What is the electron affinity of antimony? It is 1.05 eV. Tables give the electron affinity of gold as 2.31 eV. What is the electron affinity of yttrium? It is 0.31 eV. The electron affinity of the nickel atom is 1.16 eV.